monoclinic scandium manganese silicide ScMn3Si in P2_1/m by DFT-r2SCAN → largest local moment 3.85 μB, magnetic polarization J 0.00 T, Fermi-level spin polarization magnitude 0.00 %, energy change from FM to the most stable non-FM ordering -192 meV per magnetic atom
Hf2FeAl3 in P63/mmc by DFT-r2SCAN → largest local moment 2.42 μB, magnetic polarization J 0.00 T, Fermi-level spin polarization magnitude 0.00 %, energy change from FM to the most stable non-FM ordering -111 meV per magnetic atom
monoclinic MnGeS3 in P2_1 by r2SCAN+rVV10 → largest local moment 4.08 μB, magnetic polarization J 0.00 T, energy change from FM to the most stable non-FM ordering -108 meV per magnetic atom
CoVWN4 in C2221 by DFT-r2SCAN (remark: the magnetic order is undecided) → largest local moment 2.18 μB, magnetic polarization J 0.31 T, Fermi-level spin polarization magnitude 44 %
monoclinic Ag5H2F12 in P2_1/c by DFT-r2SCAN → largest local moment 0.49 μB, magnetic polarization J 0.00 T, energy change from FM to the most stable non-FM ordering -54 meV per magnetic atom
tetragonal intermetallic CaFe4Al8 in I4/mmm by DFT-r2SCAN → largest local moment 2.13 μB, magnetic polarization J 0.48 T, Fermi-level spin polarization magnitude 35 %, energy change from FM to the most stable non-FM ordering 26 meV per magnetic atom; vs lab value: ordered moment = 0.714 μB (for Fe, 4 K, neutron powder diffraction)
CrHf2N4 in Fd-3m by DFT-r2SCAN → largest local moment 1.66 μB, magnetic polarization J 0.00 T, energy change from FM to the most stable non-FM ordering -9 meV per magnetic atom
B20 FeGe in P2_13 by DFT-r2SCAN → largest local moment 2.26 μB, magnetic polarization J 0.00 T, Fermi-level spin polarization magnitude 0.00 %, energy change from FM to the most stable non-FM ordering -16 meV per magnetic atom; vs lab value: ordered moment = 1 μB (cubic B20, for Fe, quoted from earlier work), saturation moment per atom = 0.5 μB (B20, bulk, field-saturated helimagnet)
monoclinic titanium telluride Ti4Te5 in P2_1/m by r2SCAN+rVV10 (remark: the magnetic order is undecided) → largest local moment 1.17 μB, magnetic polarization J 0.11 T, Fermi-level spin polarization magnitude 49 %, energy change from FM to the most stable non-FM ordering -3 meV per magnetic atom
tetragonal strontium manganese germanide SrMn2Ge in P4/nmm by DFT-r2SCAN → largest local moment 4.03 μB, magnetic polarization J 0.06 T, Fermi-level spin polarization magnitude 0.00 %, energy change from FM to the most stable non-FM ordering -254 meV per magnetic atom
tetragonal Fe4BSb2 in I4/mcm by DFT-r2SCAN (remark: the magnetic order is undecided) → largest local moment 2.50 μB, magnetic polarization J 1.12 T, Fermi-level spin polarization magnitude 53 %, energy change from FM to the most stable non-FM ordering 0.0 meV per magnetic atom
orthorhombic nickel vanadium oxide Ni2V2O7 in Fdd2 by r2SCAN+U → largest local moment 1.68 μB, magnetic polarization J 0.00 T, energy change from FM to the most stable non-FM ordering -1 meV per magnetic atom
tetragonal intermetallic Ti4CoIr in P4_2/mmc by DFT-r2SCAN → largest local moment 1.12 μB, magnetic polarization J 0.01 T, Fermi-level spin polarization magnitude 8 %, energy change from FM to the most stable non-FM ordering 23 meV per magnetic atom
orthorhombic intermetallic V2Mn3Ga in Cmmm by DFT-r2SCAN → largest local moment 3.16 μB, magnetic polarization J 0.59 T, Fermi-level spin polarization magnitude 39 %
triclinic copper nickel oxide Cu3NiO5 in P-1 by r2SCAN+U → largest local moment 1.61 μB, magnetic polarization J 0.00 T, energy change from FM to the most stable non-FM ordering -49.3 meV per magnetic atom
monoclinic cobalt titanium sulfide CoTi2S4 in C2/m by DFT-r2SCAN → largest local moment 1.76 μB, magnetic polarization J 0.00 T, Fermi-level spin polarization magnitude 0.00 %, energy change from FM to the most stable non-FM ordering -26 meV per magnetic atom
SrVSe3 in P21 by DFT-r2SCAN → largest local moment 1.11 μB, magnetic polarization J 0.09 T, energy change from FM to the most stable non-FM ordering 3 meV per magnetic atom
YMn6Sn4Ge2 in P6/mmm by DFT-r2SCAN → largest local moment 3.49 μB, magnetic polarization J 0.00 T, Fermi-level spin polarization magnitude 0.00 %, energy change from FM to the most stable non-FM ordering -18 meV per magnetic atom; vs lab value: ordered moment = 2.19 μB (hexagonal, Ge on 2c, single crystal, for Mn, 1.5 K, single-crystal neutron diffraction), saturation moment per atom = 0.9846 μB (hexagonal, Ge on 2c, single crystal, 1.8 K, DC magnetization)
orthorhombic copper palladium oxide CuPd3O4 in Pmna by DFT-HSE06 → largest local moment 0.72 μB, magnetic polarization J 0.00 T, energy change from FM to the most stable non-FM ordering -16 meV per magnetic atom
Cr3Ga in P4/mmm by DFT-r2SCAN → largest local moment 2.76 μB, magnetic polarization J 0.64 T, Fermi-level spin polarization magnitude 67 %
BaV2Sb2 in I4/mmm by DFT-r2SCAN (remark: the magnetic order is undecided) → largest local moment 2.63 μB, magnetic polarization J 0.50 T, Fermi-level spin polarization magnitude 100 %, energy change from FM to the most stable non-FM ordering 3 meV per magnetic atom
CuSeO4 in P-1 by r2SCANh → largest local moment 0.75 μB, magnetic polarization J 0.00 T, energy change from FM to the most stable non-FM ordering -13 meV per magnetic atom; vs lab value: CuSeO4 (Pnma): ordered moment = 0.9 μB (for Cu, 7.2 K)
tetragonal Y2Sr2CP2 in P4/nmm by r2SCAN+rVV10 (remark: the magnetic order is undecided) → largest local moment 0.04 μB, magnetic polarization J 0.02 T, Fermi-level spin polarization magnitude 29 %
tetragonal intermetallic Sr3Mo2Al3 in P4/nmm by DFT-r2SCAN (remark: the magnetic order is undecided) → largest local moment 0.08 μB, magnetic polarization J 0.02 T, Fermi-level spin polarization magnitude 14 %, energy change from FM to the most stable non-FM ordering 2 meV per magnetic atom
triclinic copper mercury tin oxide Cu2Hg2SnO5 in P1 by r2SCAN+rVV10 → largest local moment 0.59 μB, magnetic polarization J 0.00 T, Fermi-level spin polarization magnitude 0.00 %, energy change from FM to the most stable non-FM ordering -66 meV per magnetic atom
NaFeGeO4 in Pnma by DFT-r2SCAN → largest local moment 3.83 μB, magnetic polarization J 0.00 T, energy change from FM to the most stable non-FM ordering -36 meV per magnetic atom
orthorhombic NO2PtF6 in Cmmm by optB86b-vdW (remark: the magnetic order is undecided) → largest local moment 0.36 μB, magnetic polarization J 0.09 T, energy change from FM to the most stable non-FM ordering 4 meV per magnetic atom
orthorhombic FeKSiO4 in Pna2_1 by r2SCAN+U+rVV10 → largest local moment 3.79 μB, magnetic polarization J 0.00 T, energy change from FM to the most stable non-FM ordering -8 meV per magnetic atom
tetragonal sodium yttrium vanadium oxide NaYVO4 in P-42_1m by r2SCAN+U → largest local moment 0.70 μB, magnetic polarization J 0.00 T, energy change from FM to the most stable non-FM ordering -49 meV per magnetic atom
tetragonal scandium telluride Sc5Te4 in I4/m by DFT-r2SCAN (remark: the magnetic order is undecided) → largest local moment 0.63 μB, magnetic polarization J 0.20 T, Fermi-level spin polarization magnitude 31 %, energy change from FM to the most stable non-FM ordering 2 meV per magnetic atom
tetragonal Co5Ti2SiB2 in P4/mbm by DFT-r2SCAN → largest local moment 0.76 μB, magnetic polarization J 0.29 T, Fermi-level spin polarization magnitude 78 %, energy change from FM to the most stable non-FM ordering 10 meV per magnetic atom
monoclinic CoCO3F in C2/c by r2SCAN+U+rVV10 → largest local moment 3.00 μB, magnetic polarization J 0.00 T, energy change from FM to the most stable non-FM ordering -80 meV per magnetic atom